Simulation summary

Q: What does DFT-r2SCAN give for CsK$_2$I$_3$ in P$\bar{3}$m1?
A: The cell volume per atom is 49 Å^3/atom.

Task: estimate the BEEF-vdW result for ZrAuAl in P6$_3$/mmc (+1.5% uniaxial strain along [11-20]).
Answer: cell volume per atom 19 Å^3/atom

Q: What does DFT-PBEsol give for NbCo2 in Immm?
A: The cell volume per atom is 13 Å^3/atom.
Experimentally, NbCo2 (Fd-3m) has a volume of 12.95 Å³/atom (diffraction).

Q: What does r2SCAN+rVV10 give for C$_{17}$H$_{15}$ClO$_5$ in P$\bar{1}$?
A: The cell volume per atom is 10 Å^3/atom.

Q: What does DFT (LDA) give for ilmenite-type MgGeO$_3$?
A: The cell volume per atom is 10 Å^3/atom.
As measured, MgGeO3 (R-3) has a volume of 9.67 Å³/atom (diffraction).

Q: What does r2SCAN+rVV10 give for CeAcN$_2$I in P2$_1$/m?
A: The cell volume per atom is 26 Å^3/atom.

Task: estimate the r2SCAN+rVV10 result for C$_{40}$H$_{32}$N$_2$O$_2$ in C2.
Answer: cell volume per atom 9 Å^3/atom

Q: What does DFT-PBEsol give for MgCoMn$_2$B in P4/mmm?
A: The cell volume per atom is 12 Å^3/atom.

Task: estimate the DFT-r2SCAN result for Tm$_2$Pd$_2$Pb in P4/mbm.
Answer: cell volume per atom 21 Å^3/atom
As measured, it has a volume of 21.30 Å³/atom (diffraction).

Task: estimate the DFT-r2SCAN result for gamma-Na$_2$MoO$_4$.
Answer: cell volume per atom 15 Å^3/atom
In experiments on Na2MoO4 (Fd-3m), the volume is 13.50 Å³/atom (298 K, diffraction).

Q: What does r2SCAN+rVV10 give for C$_8$H$_8$Cl$_2$N$_4$Zn in Ccce?
A: The cell volume per atom is 12 Å^3/atom.
In experiments on it, the volume is 11.93 Å³/atom (200 K, diffraction).

Q: What does DFT-r2SCAN give for SrSnF6 in R-3m?
A: The cell volume per atom is 14 Å^3/atom.

Task: estimate the PBEsol+D3 result for chalcopyrite CuInSe2 in I-42d.
Answer: cell volume per atom 24 Å^3/atom
Experiment gives it a volume of 24.26 Å³/atom (diffraction).

Task: estimate the r2SCAN+rVV10 result for CsEu$_2$F$_7$ in Cmmm.
Answer: cell volume per atom 19 Å^3/atom

Q: What does r2SCAN+D4 give for AgTe in P$\bar{4}$2$_1$m?
A: The cell volume per atom is 26 Å^3/atom.
As measured, AgTe (Pnma) has a volume of 25.74 Å³/atom (diffraction).

Q: What does r2SCAN+rVV10 give for LiAcMo6Se6S2 in P-1?
A: The cell volume per atom is 20 Å^3/atom.

Q: What does DFT-r2SCAN give for KGaH$_4$ in P4$_2$/nmc?
A: The cell volume per atom is 16 Å^3/atom.
When KGaH4 (Pnma) is measured, the volume is 15.26 Å³/atom (diffraction).

Q: What does DFT-r2SCAN give for Sr$_2$Fe$_2$O$_5$ in Pbam?
A: The cell volume per atom is 13 Å^3/atom.
In the lab, Sr2Fe2O5 (Ima2) shows a volume of 13.57 Å³/atom (diffraction).

Task: estimate the DFT-r2SCAN result for NbNiRhGa in I-4m2.
Answer: cell volume per atom 14 Å^3/atom

Task: estimate the DFT-r2SCAN result for RbAg3Cd4F12 in Im-3.
Answer: cell volume per atom 15 Å^3/atom

Q: What does DFT-PBEsol give for Fe$_2$SiO$_4$ in Pnma?
A: The cell volume per atom is 10 Å^3/atom.
In experiments on Fe2SiO4 (Pnma), the volume is 10.91 Å³/atom (77 K, diffraction).

Task: estimate the PET-OMAD-S (machine-learned potential) result for Hg2Be2SeTe3 in P3m1 (+0.8% biaxial strain in the (10-10) plane).
Answer: cell volume per atom 27 Å^3/atom

Q: What does r2SCAN+U give for Ca2NiCoSi4O12 in C2?
A: The cell volume per atom is 11 Å^3/atom.

Task: estimate the DFT-r2SCAN result for YMg$_5$Pd in Cmcm.
Answer: cell volume per atom 22 Å^3/atom

Q: What does r2SCAN+rVV10 give for RbSnGeTe$_3$ in Cmcm?
A: The cell volume per atom is 36 Å^3/atom.

Q: What does r2SCAN+rVV10 give for BaBi$_2$W$_2$Mo$_2$O$_{16}$ in C2/c (no spin)?
A: The cell volume per atom is 14 Å^3/atom.

Task: estimate the PET-MAD-S 1.6 (machine-learned potential) result for LiAlSnSe$_4$ in I$\bar{4}$.
Answer: cell volume per atom 27 Å^3/atom

Q: What does DFT-r2SCAN give for schafarzikite-type ZnSb$_2$O$_4$?
A: The cell volume per atom is 16 Å^3/atom.
Measurements on ZnSb2O4 (P42/mbc) find a volume of 15.28 Å³/atom (diffraction).

Task: estimate the rigid-ion Morse (force field) result for argutite (GeO$_2$).
Answer: cell volume per atom 9 Å^3/atom
In experiments on it, the volume is 9.26 Å³/atom (diffraction).

Q: What does DFT-r2SCAN give for Ti$_2$Ge in I4/mcm?
A: The cell volume per atom is 16 Å^3/atom.

Task: estimate the DFT-r2SCAN result for Y$_3$Ti$_3$Rh$_9$Si$_2$ in P$\bar{6}$2m.
Answer: cell volume per atom 16 Å^3/atom

Task: estimate the DFT-r2SCAN result for Hf$_2$Nb$_3$Cu$_2$ in Cmmm.
Answer: cell volume per atom 17 Å^3/atom